Ca1 Ge1 Li2 O4 (space group I$\bar{4}$2m, tetragonal) (+3% biaxial strain in the (001) plane) was studied in rigid-ion Morse (force field), where its atomic volume equals 11.3 Å³/atom. As measured, unstrained Ca1 Ge1 Li2 O4 (I-42m) has a volume of 10.89 Å³/atom (diffraction).

Ca1 F6 Mn1 (space group R$\bar{3}$, rhombohedral) was studied in r²SCAN+U, where its atomic volume equals 13.8 Å³/atom.